r2SCAN run on iron zinc carbide Fe2ZnC (space group R3m, no. 160) finished: shear modulus = 98.3 GPa, Young's modulus = 248 GPa, Poisson ratio = 0.26, density = 7.49 g/cm³, hydrostatic bulk modulus = 171 GPa, universal anisotropy index = 0.05
r2SCAN+rVV10 run on CaAl2Si2-type BaCd2As2 (space group P-3m1) finished: calculated least direct gap = 0.74 eV [experiment: band gap = 0.73 eV (powder, photoluminescence)]
N12 run on zinc orthosilicate phase III, [001]–[010] shear strain: +3% finished: calculated band gap = 3.31 eV [experiment: unstrained Zn2SiO4 (willemite, R-3): band gap = 5.4 eV]
r2SCAN shifted to the HSE06 gap run on lithium protactinium vanadium sulfide Li3PaV2S6 (space group C2/m, no. 12) finished: calculated onset above band gap = 0.04 eV, onset of direct absorption at 10 per μm = 2.52 eV, direct absorption at 589 nm = 0.00 per μm, efficiency of an ideal solar cell 0.5 μm thick by direct absorption = 12.0 %
HSE06 run on Ag2P3 (space group C2/m), P vacancy, site 8j at 0.17 0.38 0.68 finished: transition level above valence band (+1/-1) = 0.70 eV, transition level below conduction band (+1/-1) = 0.32 eV
r2SCAN run on intermetallic YAuAl4 (space group Cmcm, no. 63) finished: unscreened plasma energy of free electrons = 3.99 eV, least unscreened plasma energy over polarisations = 3.93 eV, lowest plasmon = 14.74 eV, plasmonic quality −ε1/ε2 at 633 nm = 0.05, sunlight absorbed by an opaque piece = 36 %, daylight through a 10 nm film = 15 %
HSE06 run on a-O66.67Si16.67Zr16.67, C dopant on a Si site (remark: this method missed its lab check; a learned potential made the glass; only 3 of 6 sites gave a value) finished: standard deviation over sites of the vertical level above valence band (charge +1 to 0) = 0.54 eV, standard deviation over sites of the vertical level above valence band (charge -1 to 0) = 1.31 eV, standard deviation over sites of the vertical level above valence band (charge -1 to -2) = 0.57 eV
r2SCAN run on In6PAs5 (space group C222, no. 21), (100)-plane biaxial strain: +1% finished: volume = 28.3 Å³ per atom
LDA run on ScNbO4 (space group Cmmm) finished: volume = 11.5 Å³ per atom
r2SCAN with HSE06 band edges run on MgMoO4·H2O (space group P-1, no. 2), interstitial H finished: transition level above valence band (+1/0) = 4.24 eV, transition level below conduction band (+1/0) = 1.46 eV
r2SCAN run on Np2PH2Se (space group P-3m1) finished: magnetisation = 0.81 T, spin polarisation at Fermi level = 100 %
r2SCAN run on intermetallic HfIrAl (space group Cmcm, no. 63) finished: absorption of a small sphere in water (400 to 700 nm) = 15 μm²/μm³, absorption of a small sphere in water (700 to 1350 nm) = 7.4 μm²/μm³
r2SCAN run on intermetallic YRhIrIn (space group F-43m, no. 216) finished: states at the Fermi level = 0.25 per eV per atom
r2SCAN+SOC run on Ba5Sb3F (space group I4/mcm, no. 140) (remark: The undoped crystal's own electrons and holes change the coefficient by 10 μV/K or more up to 10¹⁸ per cm³ at 900 K, and the second set's often at heavier doping and lower temperature too. Those values hang on the gap, and on giving electrons and holes the same relaxation time. r2SCAN usually makes a gap too narrow. HSE06 gives these bands a gap of 0.95 eV) finished: undoped Seebeck coefficient with scattering by density of states (900 K) = 41 μV/K
HSE06 run on cobalt iridium germanide CoIrGe2 (space group Pmn2_1, no. 31), under uniaxial strain of -2% in the [010] direction (remark: doubtful: it relaxed to a cell whose proportions differ from the given one's by over 8%) finished: lowest optical phonon at the zone centre (negative if imaginary) = 84.98 cm⁻¹
r2SCAN run on Pr5C2Cl9 (space group P-1, no. 2) finished: elastic constant (C24) = -1.8 GPa, elastic constant (C25) = -0.7 GPa, elastic constant (C26) = -2.3 GPa, elastic constant (C34) = -8.5 GPa, elastic constant (C35) = -2.1 GPa, elastic constant (C36) = -0.9 GPa